formula  space group  system  method  remark  result  measured
CoAgPtNiAl4  Pmmm, no. 47  -  PBEsol  -  cell volume per atom 13.2 Å³ per atom  -
Pd12Ag3Sb  P4/mmm, no. 123  -  HSE06  -  calculated VBM–CBM gap 0.00 eV  -
LaYCo10  Pmmm  -  r²SCAN  -  La-site V_zz 12.1 ×10²¹ V/m²; (V_xx − V_yy)/V_zz at the La site 0.48; magnitude of e²qQ/h at the La site 60.5 MHz; highest zero-field quadrupole resonance frequency of the La nuclei 12.7 MHz; Y-site V_zz 8.11 ×10²¹ V/m²; (V_xx − V_yy)/V_zz at the Y site 0.37  -
Y4Se7S  P1, no. 1  -  r²SCAN  -  convex hull distance ΔE_hull 34 meV/atom; cohesive energy 4.92 eV/atom; ρ 5.69 g/cm^3  -
amorphous Se0.85Te0.1Ge0.05  -  -  r²SCAN with HSE06's shift  a learned potential made the glass; this method failed a lab check: Tauc gap, between like materials  calculated Tauc-plot optical bandgap 1.380 eV  -
Sc5Ga3  P63/mcm, no. 193  -  revPBE+D3  -  cell length a 7.991 Å; cell parameter along the c axis 5.786 Å  a = 8.067, c = 6.036 Å (Si3Mn5 type)
Lu2Pd2Si  Immm, no. 71  -  HSE06  doubtful  density of states N(E) averaged over approximately E_F ± 0.2 eV 0.457 states/eV per atom  -
BaAgP3  P212121, no. 19  (001) facet  r²SCAN  -  E_vac − E_VBM 4.39 eV  -
ilmenite nickel titanate  -  -  MS2  in its own antiferromagnetic order  net magnetic moment μ 0.00 μB/atom  saturation moment per atom = 0.446 μB (in a saturating field, 1.5 K, pulsed-field magnetisation)
Rb2Ni3PdF12  R-3m, no. 166  -  r²SCAN+U shifted to the HSE06 gap  -  calculated absorption threshold measured from the band-gap energy 0.06 eV; absorption threshold for vertical transitions at α = 10 μm⁻¹ 3.17 eV; linear absorption coefficient (direct transitions, 589 nm) 1.9 per μm; theoretical maximum power conversion efficiency of a 0.5 μm thick solar cell from direct absorption 22.8 %  -
Hf2Si  I4/mcm  -  r²SCAN  -  Si–Si nearest-neighbor distance 2.59 Å; Hf–Si nearest-neighbor distance 2.79 Å  -
Sr3P6O6N8  P-3  holes  HSE06 with spin–orbit coupling  -  S (600 K, doping 1e+18 cm⁻³) 668 μV/K; S (600 K, doping 1e+19 cm⁻³) 470 μV/K; S (600 K, doping 1e+20 cm⁻³) 271 μV/K; S (600 K, doping 1e+21 cm⁻³) 83 μV/K  -
Ni4IrPd  P4/mmm, no. 123  -  r²SCAN  -  mean Bader charge on nickel atoms 0.14 e; mean Bader charge on iridium atoms -0.32 e; mean Bader charge on palladium atoms -0.24 e  -
YPdAuZn5  C2/m, no. 12  -  PET-MAD-S 1.6 (machine-learned potential)  -  bulk elastic modulus 85 GPa  -
MoAl2  Pmmn, no. 59  same cell size and shape as TiAl2  HSE06  -  density of states N(E) averaged over approximately E_F ± 0.2 eV 0.488 states/eV per atom  -
La2AcPuO8  P2/m  -  r²SCAN  -  abs(m_spin) on Pu (SOC) 1.03 μB; total spin moment (SOC included) 0.94 μB per formula unit  -
amorphous Ge0.85Al0.1La0.05Ox  -  -  r²SCAN+rVV10  a learned potential made the glass; this method failed its lab check; its conductivities tend to be low  thermal conductivity at 300 K from Allen-Feldman theory 0.604 W m-1 K-1; thermal diffusivity κ/(ρc) at 300 K 0.309 mm²/s  -
Ca2PtSn  P21/m, no. 11  -  r²SCAN  -  bulk resistivity times mean free path along the axis where the product is largest 158 ×10⁻¹⁶ Ω m²  -
InGa4P2Bi3  I-4m2, no. 119  -  MACE-MPA-0 (machine-learned potential)  without LO-TO splitting  highest phonon wavenumber at q = 0 (without LO–TO splitting) 306 1/cm  -
Cr4AgZnSe8  I-4m2, no. 119  Bi at the Se position (next to 1 Ag and 3 Cr), 1 out of 16  PBEsol+DMFT  -  largest screened d-shell local moment in the paramagnetic phase 3.592 μB; highest instantaneous on-site magnetic moment of the d electrons 3.771 μB  -
ScZrFeCu  F-43m, no. 216  -  r²SCAN  -  Re(ε) at 633 nm -4.3; dielectric loss factor ε″ at 633 nm wavelength 15  -
La5ScAg6  Immm, no. 71  -  r²SCAN  -  Re(ε) at 633 nm -3.9; dielectric loss factor ε″ at 633 nm wavelength 11  -
Y2Pt2Ga3  C2/m  -  r²SCAN  -  cell volume per atom 18.9 Å³ per atom  -
Ba4Ti3O10  Fmm2, no. 42  C at the O position, crystallographic site 8d, x/a = 0.24, y/b = 0, z/c = 0.27  r²SCAN with HSE06 band edges  further charges may be stable  (4+/0) charge transition level above the VBM 2.50 eV; (0/1-) charge transition level above the VBM 2.76 eV; (0/1-) charge transition level below the CBM 1.08 eV; (1-/2-) charge transition level above the VBM 2.81 eV; (1-/2-) charge transition level below the CBM 1.03 eV  -
C12H22O2  P21, no. 4  -  r²SCAN+rVV10  -  cell volume per atom 7.8 Å³ per atom  -
Rb3NaCu2P2  Pm, no. 6  -  r²SCAN  -  band gap E_g neglecting spin-orbit coupling (r2SCAN) 1.17 eV  -
MgFe4P12  Im-3, no. 204  -  r²SCAN  -  Mg-site V_zz -0.03 ×10²¹ V/m²; Fe-site V_zz 6.66 ×10²¹ V/m²; (V_xx − V_yy)/V_zz at the Fe site 0.19; P-site V_zz -5.76 ×10²¹ V/m²; (V_xx − V_yy)/V_zz at the P site 0.70  -
K3Pm2YSe6  C2/m, no. 12  -  HSE06  4f levels left out  calculated minimum direct energy gap 3.14 eV  -
Ca2CdP2  P3m1  -  PET-OMat-S (machine-learned potential)  -  cell volume per atom 24.5 Å³ per atom  Ca2CdP2 (Cmc21): volume = 23.95 Å³/atom (296 K, diffraction)
SrPtTeO6  P312, no. 149  under biaxial strain of -1.5% in the (0001) plane  r²SCANh+SOC  -  calculated minimum direct band gap 3.746 eV  -
Y3FeAl3Sn2  P-62m, no. 189  -  r²SCAN  -  Y-4d N(E_F) per eV per Y atom 0.20; Fe-3d N(E_F) per eV per Fe atom 0.67; Al-3p N(E_F) per eV per Al atom 0.033; Sn-5s N(E_F) per eV per Sn atom 0.001; Sn-5p N(E_F) per eV per Sn atom 0.074  -
KNbI6  F-43m, no. 216  -  r²SCAN+rVV10  -  convex hull distance ΔE_hull 71 meV/atom; cohesive energy 2.80 eV/atom; ρ 4.17 g/cm^3; spin-orbit-corrected formation energy per atom -0.738 eV/atom  -